DFT results

compound, symmetry, method, result, measured
LiGd2RuO6, P2_1/c, HSE06, computed lowest direct bandgap 2.66 eV, -
Cs2NaPu3O12, R-3m, HSE06, computed lowest direct bandgap 2.54 eV, -
C6H18Cl4CoN2, P-1, r²SCAN+rVV10, computed lowest direct bandgap 2.21 eV, -
FrFe(SO4)2, P-3, HSE06, computed lowest direct bandgap 3.71 eV; bandgap calculated with spin–orbit coupling (SOC) 3.68 eV, -
C15H14Cl2CuN6O2, P-1, HSE06, computed lowest direct bandgap 3.14 eV, -
K2Se2S, Cmc2_1, HSE06, computed lowest direct bandgap 2.02 eV; bandgap calculated with spin–orbit coupling (SOC) 1.79 eV, -
BiHP4O12, P-1, HSE06, "computed lowest direct bandgap 6.72 eV; bandgap calculated with spin–orbit coupling (SOC) 5.54 eV; computed direct gap Eg,dir with spin-orbit coupling included 5.58 eV", -
TiNb3O6, R-3, HSE06, computed lowest direct bandgap 1.54 eV, -
Bi2Zn2Mn3In4Te7Se, Pmm2, r²SCAN+rVV10, computed lowest direct bandgap 0.79 eV, -
NaTlSnBr6, P-31c, HSE06, "computed lowest direct bandgap 2.40 eV; bandgap calculated with spin–orbit coupling (SOC) 2.26 eV; computed direct gap Eg,dir with spin-orbit coupling included 2.33 eV", -
TiO2(B), C2/m, GW (G0W0 from r²SCAN), computed lowest direct bandgap 4.72 eV; renormalisation factor Z at the valence-band maximum 0.73; Z(CBM) 0.73, "TiO2 (anatase, I41/amd): smallest direct gap 3.5 eV"
tetragonal silver indium sulfide, -, HSE06, computed lowest direct bandgap 1.48 eV, "band gap 1.9 eV (chalcopyrite, 298 K, low-temperature form)"
TlInGa2Br8, I-4m2, HSE06, "computed lowest direct bandgap 3.38 eV; bandgap calculated with spin–orbit coupling (SOC) 3.19 eV; computed direct gap Eg,dir with spin-orbit coupling included 3.22 eV", -
In2TeS2, Cc, HSE06, computed lowest direct bandgap 1.00 eV, -
epsilon-FeSi, P213, HSE06, computed lowest direct bandgap 0.36 eV, "smallest direct gap 0.08 eV (single crystal, 4.2 K, infrared reflectivity and THz spectroscopy)"
ScTiIrO6, P-31c, HSE06, computed lowest direct bandgap 1.17 eV, -
K2LiPaTe4, P2/m, HSE06, "computed lowest direct bandgap 1.74 eV; bandgap calculated with spin–orbit coupling (SOC) 1.45 eV; computed direct gap Eg,dir with spin-orbit coupling included 1.55 eV", -
Mg2HfTiN4, P2/m, HSE06, "computed lowest direct bandgap 1.56 eV; bandgap calculated with spin–orbit coupling (SOC) 1.54 eV; computed direct gap Eg,dir with spin-orbit coupling included 1.54 eV", -
CoCrPaO6, P-1, HSE06, computed lowest direct bandgap 2.15 eV; bandgap calculated with spin–orbit coupling (SOC) 2.06 eV, -
Sr3CaO4, Pm-3m, HSE06, computed lowest direct bandgap 4.86 eV; bandgap calculated with spin–orbit coupling (SOC) 4.83 eV; density 4.66 g/cc; energy relative to competing phases 35 meV per atom, -
Tl4Sb2S5, Cm, HSE06, "computed lowest direct bandgap 1.78 eV; bandgap calculated with spin–orbit coupling (SOC) 1.29 eV; computed direct gap Eg,dir with spin-orbit coupling included 1.58 eV", -
La2W2O9, P-1, HSE06, computed lowest direct bandgap 4.48 eV, -
NaSe2 (sodium tetraselenide), I-42d, HSE06, computed lowest direct bandgap 2.10 eV; bandgap calculated with spin–orbit coupling (SOC) 2.01 eV, -
MgTe2O5, Pbcn, HSE06, "computed lowest direct bandgap 3.37 eV; bandgap calculated with spin–orbit coupling (SOC) 3.32 eV; computed direct gap Eg,dir with spin-orbit coupling included 3.32 eV", -